Calculated properties

We ran PBEsol on hexagonal AuCd (space group P63/mmc, hexagonal) and found that its min. optical phonon freq. at Γ (imag. as negative) is 83.61 cm⁻¹. When CuAu-ordered InGaP2 is calculated with PBEsol, the min. optical phonon freq. at Γ (imag. as negative) is 78.35 cm⁻¹, the average κ_L at 300 K is 53.45 W m⁻¹ K⁻¹, the lattice contribution to the thermal conductivity normal to the c axis at 300 K is 57.12 W m⁻¹ K⁻¹, the lattice contribution to the c-axis thermal conductivity at 300 K is 46.12 W m⁻¹ K⁻¹ and the direction-averaged lattice contribution to the thermal conductivity at 300 K with every element isotopically pure is 55.36 W m⁻¹ K⁻¹. When tetragonal rutile tin(IV) oxide ((001)-plane biaxial strain: -3%, cell clamped out of plane) is calculated with PBEsol, the min. optical phonon freq. at Γ (imag. as negative) is -33.72 cm⁻¹. We ran PET-MAD-S 1.6 (machine-learned potential) on hexagonal SrCdSi (space group P-6m2, hexagonal) and found that its min. optical phonon freq. at Γ (imag. as negative) is 103.4 cm⁻¹. When tetragonal Ti2VCN2 (space group I4/mmm, tetragonal) is calculated with PBEsol, the min. optical phonon freq. at Γ (imag. as negative) is 228.9 cm⁻¹, the phonon resistivity ρ_ph perpendicular to c at T = 300 K is 18.90 μΩ-cm, the ρ_c (phonon-limited, 300 K) is 63.60 μΩ-cm, the dimensionless electron–phonon coupling λ_el-ph is 0.632 and the mean free path l_e of conduction electrons at 300 K is 3.721 nm. We ran LDA on cubic strontium difluoride ((001)-plane biaxial strain: -2.4%, cell clamped out of plane) and found that its min. optical phonon freq. at Γ (imag. as negative) is 272.1 cm⁻¹. We ran SevenNet-0 (machine-learned potential) on cubic ReO3 (space group Pm-3m) and found that its min. optical phonon freq. at Γ (imag. as negative) is 117.8 cm⁻¹. When cubic sodium tetraselenoantimonate (+1% (001) biaxial strain) is calculated with PBEsol, the min. optical phonon freq. at Γ (imag. as negative) is 56.87 cm⁻¹. We ran r2SCAN on hexagonal HfWN2 (space group P-6m2, hexagonal) and found that its min. optical phonon freq. at Γ (imag. as negative) is 126.1 cm⁻¹. We ran PBEsol on rhombohedral In2PSb (space group R3m, rhombohedral) and found that its min. optical phonon freq. at Γ (imag. as negative) is 39.75 cm⁻¹. We ran PET-MAD-S 1.6 (machine-learned potential) on trigonal WNbCSi (space group P3m1, trigonal) and found that its min. optical phonon freq. at Γ (imag. as negative) is 166.0 cm⁻¹. When rutile osmium(IV) oxide is calculated with PBEsol, the min. optical phonon freq. at Γ (imag. as negative) is 153.6 cm⁻¹, the phonon resistivity ρ_ph perpendicular to c at T = 300 K is 28.93 μΩ-cm, the ρ_c (phonon-limited, 300 K) is 33.59 μΩ-cm, the dimensionless electron–phonon coupling λ_el-ph is 0.520 and the mean free path l_e of conduction electrons at 300 K is 6.683 nm. Experiment gives OsO2 (P42/mnm) a resistivity of 22.4 μΩ cm (single crystal, 295 K) and a resistivity of 16 μΩ cm (single crystal, 295 K). We ran PBEsol on cubic potassium zinc trifluoride (12 GPa) and found that its min. optical phonon freq. at Γ (imag. as negative) is 145.7 cm⁻¹. When trigonal CaPb2P2 (space group P-3m1, trigonal) is calculated with PBEsol, the min. optical phonon freq. at Γ (imag. as negative) is 44.21 cm⁻¹. When InGaTe2 (space group P4/mmm) is calculated with PBEsol, the min. optical phonon freq. at Γ (imag. as negative) is 35.15 cm⁻¹. We ran r2SCAN on a 2D slab of moly disulfide (in-plane strain: +2.4%, biaxial) and found that its min. optical phonon freq. at Γ (imag. as negative) is 274.8 cm⁻¹.